Computed values

Crystal & Space group & Case & Functional & Remark & Result & experiment \\
\hline
NbFeSb half-Heusler & - & - & optB88-vdW & - & calculated band-gap energy 0.55 eV & band gap 0.51 eV (at an unstated temperature, from high-temperature transport measurements) \\
CaTi2IrO8 & Cmmm & - & r2SCAN & - & antiferromagnetic transition temperature 252 K; mean-field transition temperature TMF 430 K; θCW -428 K; magnon bandwidth W 103 meV; maximum magnon propagation speed 51 km s⁻¹; minimum spin-wave velocity 15 km s⁻¹ & - \\
BaLa2ZnS5 & I4/mcm & vacancy on the lanthanum sublattice (VLa), optimal growth conditions for forming the defect & r2SCAN with HSE06 band edges & further charges may be stable & formation energy E_f of the defect with charge +3 for a Fermi level at the top of the valence band 2.16 eV; formation energy E_f of the defect with charge +1 for a Fermi level at the top of the valence band 1.33 eV; formation energy E_f of the defect with charge -1 for a Fermi level at the top of the valence band 2.97 eV; formation energy E_f of the defect with charge -3 for a Fermi level at the top of the valence band 4.59 eV & - \\
ordered Cd0.25Zn0.75Se & Amm2 & (001) slab, a half-occupied layer of Zn termination above Se, from the bulk band edges & HSE06 & - & surface electron affinity (EA) 3.90 eV & - \\